First-principles data

Formula & Symmetry & Case & Functional & Remark & Result & lab value \\
\hline
NiMnFeS$_3$ & No. 11 & at 300 K & r²SCAN+rVV10 & metallic, and in good metals electrons carry most of the heat; the lattice part leaves out scattering by electrons, so may be too high & lattice thermal conductivity 3.4 W/m·K; monoisotopic lattice thermal conductivity 3.4 W/m·K; lattice thermal conductivity κ$_L$ for 100 nm grains 2.3 W/m·K; thermal diffusivity of the lattice 1.6 mm²/s; isochoric heat capacity per unit volume 2.17 MJ/(m³ K); heat-capacity-weighted anharmonic linewidth (% of frequency) 3.4 & - \\
AgPdInO4 & Imma & at 600 K & DFT (r2SCAN) & - & lattice thermal conductivity 2.1 W/m·K; monoisotopic lattice thermal conductivity 2.1 W/m·K; lattice thermal conductivity κ$_L$ for 100 nm grains 1.9 W/m·K; thermal diffusivity of the lattice 0.72 mm²/s; isochoric heat capacity per unit volume 2.95 MJ/(m³ K); heat-capacity-weighted anharmonic linewidth (% of frequency) 4.0 & - \\
Ti$_2$O(PO$_4$)$_2$ & No. 12 & at 300 K & DFT (r2SCAN) & - & lattice thermal conductivity 4.9 W/m·K; monoisotopic lattice thermal conductivity 5.0 W/m·K; lattice thermal conductivity κ$_L$ for 100 nm grains 3.9 W/m·K; thermal diffusivity of the lattice 2.1 mm²/s; isochoric heat capacity per unit volume 2.34 MJ/(m³ K); heat-capacity-weighted anharmonic linewidth (% of frequency) 2.2 & - \\
CuPdTeO$_6$ & No. 15 & at 300 K & DFT (r2SCAN) & - & lattice thermal conductivity κ$_L$ in the a direction 13 W/m·K; b-direction phonon thermal conductivity k$_{ph}$ 14 W/m·K; lattice thermal conductivity along the c axis 6.1 W/m·K & - \\
copper aluminate & No. 141 & at 600 K & DFT (r2SCAN) & - & lattice thermal conductivity κ$_L$ in the a direction 3.5 W/m·K; b-direction phonon thermal conductivity k$_{ph}$ 3.5 W/m·K; lattice thermal conductivity along the c axis 3.5 W/m·K & - \\
Fe$_2$O(PO$_4$) & No. 15 & at 300 K & r²SCAN+U & - & lattice thermal conductivity 4.2 W/m·K; monoisotopic lattice thermal conductivity 4.2 W/m·K; lattice thermal conductivity κ$_L$ for 100 nm grains 3.6 W/m·K; thermal diffusivity of the lattice 1.6 mm²/s; isochoric heat capacity per unit volume 2.59 MJ/(m³ K); heat-capacity-weighted anharmonic linewidth (% of frequency) 3.0 & - \\
Zn2ScSbO6 & R3 & at 600 K & DFT (r2SCAN) & - & lattice thermal conductivity 2.5 W/m·K; monoisotopic lattice thermal conductivity 2.5 W/m·K; lattice thermal conductivity κ$_L$ for 100 nm grains 2.1 W/m·K; thermal diffusivity of the lattice 0.71 mm²/s; isochoric heat capacity per unit volume 3.47 MJ/(m³ K); heat-capacity-weighted anharmonic linewidth (% of frequency) 6.1 & - \\
MgMnTeO6 & P312 & at 600 K & r²SCAN+U & - & lattice thermal conductivity κ$_L$ in the a direction 7.4 W/m·K; b-direction phonon thermal conductivity k$_{ph}$ 7.4 W/m·K; lattice thermal conductivity along the c axis 3.2 W/m·K & - \\
Ba3PtSe2 & Immm & at 300 K & r²SCAN+rVV10 & - & lattice thermal conductivity 3.7 W/m·K; monoisotopic lattice thermal conductivity 3.7 W/m·K; lattice thermal conductivity κ$_L$ for 100 nm grains 2.6 W/m·K; thermal diffusivity of the lattice 3.1 mm²/s; isochoric heat capacity per unit volume 1.17 MJ/(m³ K); heat-capacity-weighted anharmonic linewidth (% of frequency) 1.2 & - \\
brannerite-type magnesium metavanadate & - & at 600 K & DFT (r2SCAN) & - & lattice thermal conductivity 3.2 W/m·K; monoisotopic lattice thermal conductivity 3.2 W/m·K; lattice thermal conductivity κ$_L$ for 100 nm grains 3.0 W/m·K; thermal diffusivity of the lattice 0.95 mm²/s; isochoric heat capacity per unit volume 3.32 MJ/(m³ K); heat-capacity-weighted anharmonic linewidth (% of frequency) 7.2 & - \\
Y$_2$MnTe$_4$ & No. 227 & at 300 K & r²SCAN+rVV10 & - & lattice thermal conductivity 2.9 W/m·K; monoisotopic lattice thermal conductivity 2.9 W/m·K; lattice thermal conductivity κ$_L$ for 100 nm grains 1.6 W/m·K; thermal diffusivity of the lattice 2.5 mm²/s; isochoric heat capacity per unit volume 1.18 MJ/(m³ K); heat-capacity-weighted anharmonic linewidth (% of frequency) 1.3 & - \\
silver diphosphide & No. 14 & at 300 K & DFT (r2SCAN) & - & lattice thermal conductivity 1.2 W/m·K; monoisotopic lattice thermal conductivity 1.2 W/m·K; lattice thermal conductivity κ$_L$ for 100 nm grains 0.97 W/m·K; thermal diffusivity of the lattice 0.63 mm²/s; isochoric heat capacity per unit volume 1.92 MJ/(m³ K); heat-capacity-weighted anharmonic linewidth (% of frequency) 3.2 & thermal conductivity 1.2 W/(m K) (polycrystal, 295 K, less the electrons' part, lattice part of the measured thermal conductivity) \\
AlAsTe & Pca21 & at 300 K & DFT (r2SCAN) & - & lattice thermal conductivity 5.4 W/m·K; monoisotopic lattice thermal conductivity 5.5 W/m·K; lattice thermal conductivity κ$_L$ for 100 nm grains 3.6 W/m·K; thermal diffusivity of the lattice 3.2 mm²/s; isochoric heat capacity per unit volume 1.67 MJ/(m³ K); heat-capacity-weighted anharmonic linewidth (% of frequency) 1.3 & - \\
Mn3Cr2Si3O12 & Ia-3d & at 300 K & r²SCAN+U & - & lattice thermal conductivity 3.1 W/m·K; monoisotopic lattice thermal conductivity 3.3 W/m·K; lattice thermal conductivity κ$_L$ for 100 nm grains 2.7 W/m·K; thermal diffusivity of the lattice 1.1 mm²/s; isochoric heat capacity per unit volume 2.80 MJ/(m³ K); heat-capacity-weighted anharmonic linewidth (% of frequency) 2.5 & - \\
Sr$_2$FeAl$_3$O$_8$ & No. 4 & at 600 K & r²SCAN+U & - & lattice thermal conductivity κ$_L$ in the a direction 1.6 W/m·K; b-direction phonon thermal conductivity k$_{ph}$ 1.5 W/m·K; lattice thermal conductivity along the c axis 1.6 W/m·K & - \\
LiCoPO4 & C2/c & at 300 K & r²SCAN+U & - & lattice thermal conductivity κ$_L$ in the a direction 7.2 W/m·K; b-direction phonon thermal conductivity k$_{ph}$ 7.3 W/m·K; lattice thermal conductivity along the c axis 7.4 W/m·K & - \\
2H-YCuO$_2$ & - & at 300 K & DFT (r2SCAN) & - & lattice thermal conductivity κ$_L$ in the a direction 20 W/m·K; b-direction phonon thermal conductivity k$_{ph}$ 20 W/m·K; lattice thermal conductivity along the c axis 28 W/m·K & - \\
Y$_2$SnTe$_4$ & No. 12 & at 300 K & r²SCAN+rVV10 & - & lattice thermal conductivity κ$_L$ in the a direction 0.95 W/m·K; b-direction phonon thermal conductivity k$_{ph}$ 1.5 W/m·K; lattice thermal conductivity along the c axis 0.99 W/m·K & - \\
lithium europium tetraphosphate & No. 15 & at 300 K & DFT (r2SCAN) & - & lattice thermal conductivity 2.7 W/m·K; monoisotopic lattice thermal conductivity 2.7 W/m·K; lattice thermal conductivity κ$_L$ for 100 nm grains 2.0 W/m·K; thermal diffusivity of the lattice 1.3 mm²/s; isochoric heat capacity per unit volume 2.08 MJ/(m³ K); heat-capacity-weighted anharmonic linewidth (% of frequency) 1.8 & - \\
beryllium phosphide & No. 137 & at 300 K & DFT (r2SCAN) & - & lattice thermal conductivity 18 W/m·K; monoisotopic lattice thermal conductivity 18 W/m·K; lattice thermal conductivity κ$_L$ for 100 nm grains 11 W/m·K; thermal diffusivity of the lattice 7.5 mm²/s; isochoric heat capacity per unit volume 2.37 MJ/(m³ K); heat-capacity-weighted anharmonic linewidth (% of frequency) 1.1 & - \\
YMnAlO$_5$ & No. 55 & at 300 K & r²SCAN+U & - & lattice thermal conductivity κ$_L$ in the a direction 12 W/m·K; b-direction phonon thermal conductivity k$_{ph}$ 16 W/m·K; lattice thermal conductivity along the c axis 17 W/m·K & - \\
Sr$_2$CaTe$_3$ & No. 164 & at 300 K & r²SCAN+rVV10 & - & lattice thermal conductivity κ$_L$ in the a direction 6.4 W/m·K; b-direction phonon thermal conductivity k$_{ph}$ 6.4 W/m·K; lattice thermal conductivity along the c axis 6.7 W/m·K & - \\
BaAl2Te4 & P4/nbm & at 300 K & r²SCAN+rVV10 & - & lattice thermal conductivity κ$_L$ in the a direction 1.5 W/m·K; b-direction phonon thermal conductivity k$_{ph}$ 1.5 W/m·K; lattice thermal conductivity along the c axis 3.2 W/m·K & - \\
CuSbO3F & P-1 & at 600 K & DFT (r2SCAN) & - & lattice thermal conductivity κ$_L$ in the a direction 4.0 W/m·K; b-direction phonon thermal conductivity k$_{ph}$ 3.2 W/m·K; lattice thermal conductivity along the c axis 4.1 W/m·K & - \\